First-principles data

Ca$_3$La (space group R$\bar{3}$m); r2SCAN meta-GGA; energy above the hull (EAH): 30 meV atom⁻¹; cohesive energy: 2.52 eV atom⁻¹; density of states at the Fermi level: 0.92 per eV per atom; unenhanced Sommerfeld coefficient γ: 8.64 mJ/(mol K²); density ρ: 2.56 g cm⁻³
Ti4NbRh3 (space group P4/mmm); r2SCAN meta-GGA; energy above the hull (EAH): 48 meV atom⁻¹; cohesive energy: 5.81 eV atom⁻¹; density of states at the Fermi level: 0.96 per eV per atom; unenhanced Sommerfeld coefficient γ: 18.16 mJ/(mol K²); density ρ: 8.02 g cm⁻³
MgNi$_4$Zn$_3$ (space group P4/mmm); r2SCAN meta-GGA; energy above the hull (EAH): 20 meV atom⁻¹; cohesive energy: 3.31 eV atom⁻¹; density of states at the Fermi level: 0.27 per eV per atom; unenhanced Sommerfeld coefficient γ: 4.96 mJ/(mol K²); density ρ: 7.89 g cm⁻³
CuZn$_2$AlS$_4$ (space group I$\bar{4}$2m); r2SCAN meta-GGA; constant-volume heat capacity at 50 K: 44.0 J/(mol K); constant-volume heat capacity at 100 K: 96.0 J/(mol K); constant-volume heat capacity at 200 K: 154.4 J/(mol K); constant-volume heat capacity at 298 K: 176.0 J/(mol K); constant-volume heat capacity at 600 K: 192.8 J/(mol K); constant-volume heat capacity at 1000 K: 196.8 J/(mol K)
Ni3B (space group I-4); r2SCAN meta-GGA; energy above the hull (EAH): 41 meV atom⁻¹; cohesive energy: 5.24 eV atom⁻¹; density of states at the Fermi level: 0.67 per eV per atom; unenhanced Sommerfeld coefficient γ: 6.28 mJ/(mol K²); density ρ: 8.58 g cm⁻³; vs experimental value: Ni3B (Pnma): Sommerfeld coefficient 11.2 mJ/(mol K²) (single crystal), density 8.17 g/cm³ (298 K)
RuRhGa$_2$ (space group Fm$\bar{3}$m); r2SCAN meta-GGA; energy above the hull (EAH): 0.0 meV atom⁻¹; cohesive energy: 4.93 eV atom⁻¹; density of states at the Fermi level: 0.25 per eV per atom; unenhanced Sommerfeld coefficient γ: 2.40 mJ/(mol K²); density ρ: 10.61 g cm⁻³
Sc$_2$GaAlC (space group P4/mmm); r2SCAN meta-GGA; energy above the hull (EAH): 43 meV atom⁻¹; cohesive energy: 5.04 eV atom⁻¹; density of states at the Fermi level: 0.12 per eV per atom; unenhanced Sommerfeld coefficient γ: 1.40 mJ/(mol K²); density ρ: 4.12 g cm⁻³
FeCoAl2 (space group Fm-3m), at 10 GPa; r2SCAN meta-GGA; wavenumber of the lowest-lying optical phonon at the Brillouin zone centre (negative if imaginary): 280.8 1/cm; average linear thermal expansion coefficient at room temperature: 6.529 10⁻⁶/K; Grüneisen parameter at room temperature: 1.457; C$_p$ at room temperature: 84.96 J/(mol K); S_298.15: 76.20 J/(mol K)
bixbyite In$_2$O$_3$ (space group Ia$\bar{3}$); r2SCAN meta-GGA; V(300 K): 13.23 Å³ per atom; density at room temperature: 6.97 g cm⁻³; static-lattice bulk modulus: 169 GPa; B(0 K): 165 GPa; B(300 K): 163 GPa; heat capacity at constant pressure (T = 300 K): 100.5 J/(mol K); vs experimental value: volume 12.94 Å³/atom (diffraction), density 7.179 g/cm³ (D5_3), bulk modulus 184 GPa (powder, synchrotron XRD in diamond anvil cell at room temperature), heat capacity 92 J/(mol K) (298.15 K)
MoAl$_2$ (space group P2/m); PBEsol+DMFT; electronic specific heat coefficient C$_{el}$/T: 5.499 mJ/(mol K²)
Zr$_5$CuPb$_3$ (space group P6$_3$/mcm); r2SCAN meta-GGA; energy above the hull (EAH): 0.0 meV atom⁻¹; cohesive energy: 4.93 eV atom⁻¹; density of states at the Fermi level: 0.68 per eV per atom; unenhanced Sommerfeld coefficient γ: 14.49 mJ/(mol K²); density ρ: 9.64 g cm⁻³; formation enthalpy with spin-orbit coupling: -0.404 eV atom⁻¹
SrCa$_2$SbN (space group P4/mmm); r2SCAN meta-GGA; constant-volume heat capacity at 50 K: 39.0 J/(mol K); constant-volume heat capacity at 100 K: 76.5 J/(mol K); constant-volume heat capacity at 200 K: 105.5 J/(mol K); constant-volume heat capacity at 298 K: 115.0 J/(mol K); constant-volume heat capacity at 600 K: 122.0 J/(mol K); constant-volume heat capacity at 1000 K: 124.0 J/(mol K)
Pd$_3$S (space group Cmcm); r2SCAN meta-GGA; specific heat (300 K): 0.273 J/g·K; electronic specific heat C$_{el}$: 1.2 J/(mol K)
Ti$_2$Pd (space group Fmmm); PBEsol+DMFT; electronic specific heat coefficient C$_{el}$/T: 5.094 mJ/(mol K²)
Sr$_2$Cu$_5$Zn$_5$ (space group Pmmm); r2SCAN meta-GGA; energy above the hull (EAH): 28 meV atom⁻¹; cohesive energy: 2.69 eV atom⁻¹; density of states at the Fermi level: 0.39 per eV per atom; unenhanced Sommerfeld coefficient γ: 11.2 mJ/(mol K²); density ρ: 6.70 g cm⁻³
LiPa$_5$Se$_8$ (space group I$\bar{4}$); r2SCAN meta-GGA; energy above the hull (EAH): 64 meV atom⁻¹; cohesive energy: 5.35 eV atom⁻¹; density of states at the Fermi level: 0.50 per eV per atom; unenhanced Sommerfeld coefficient γ: 16.4 mJ/(mol K²); density ρ: 8.95 g cm⁻³; formation enthalpy with spin-orbit coupling: -1.502 eV atom⁻¹
K$_2$MgCoH$_6$ (space group P$\bar{3}$m1), at 5 GPa; PBEsol+DMFT; electronic specific heat coefficient C$_{el}$/T: 9.45 mJ/(mol K²)
CrO3 (space group Ama2); r2SCAN+rVV10; constant-volume heat capacity at 50 K: 19.6 J/(mol K); constant-volume heat capacity at 100 K: 36.0 J/(mol K); constant-volume heat capacity at 200 K: 57.2 J/(mol K); constant-volume heat capacity at 298 K: 69.6 J/(mol K); constant-volume heat capacity at 600 K: 87.6 J/(mol K); constant-volume heat capacity at 1000 K: 94.8 J/(mol K); vs experimental value: heat capacity 69.3 J/(mol K) (298 K)
Bi$_{20.3}$Nb$_{14.1}$O$_{65.6}$ glass; r2SCAN+rVV10 (remark: a learned potential made the glass); vibrational entropy (300 K): 2.99 k_B per atom; phonon zero-point energy: 59.6 meV atom⁻¹
CoAg3Cu2 (space group P3m1); PBEsol+DMFT; electronic specific heat coefficient C$_{el}$/T: 66.30 mJ/(mol K²)
SrRhIrGe$_2$ (space group I$\bar{4}$m2), +1% biaxial strain in the (110) plane; PBEsol+DMFT; electronic specific heat coefficient C$_{el}$/T: 3.060 mJ/(mol K²)
La6SbAs2S3 (space group C2/m); r2SCAN+rVV10; energy above the hull (EAH): 25 meV atom⁻¹; cohesive energy: 5.72 eV atom⁻¹; density of states at the Fermi level: 0.39 per eV per atom; unenhanced Sommerfeld coefficient γ: 10.9 mJ/(mol K²); density ρ: 5.90 g cm⁻³; formation enthalpy with spin-orbit coupling: -2.093 eV atom⁻¹
Sr2CoAuC (space group P4/mmm); PBEsol+DMFT; electronic specific heat coefficient C$_{el}$/T: 45.170 mJ/(mol K²)
Nb3In (space group Pm-3n); PBEsol+DMFT; electronic specific heat coefficient C$_{el}$/T: 19.708 mJ/(mol K²)